What is the first ionization potential of Cu? It is 7.73 eV. In the gas phase, Zn has a first ionization potential of 9.39 eV as a free atom. For Ga, the first ionization potential is 6.00 eV. Tables give the first ionization potential of Ge as 7.90 eV.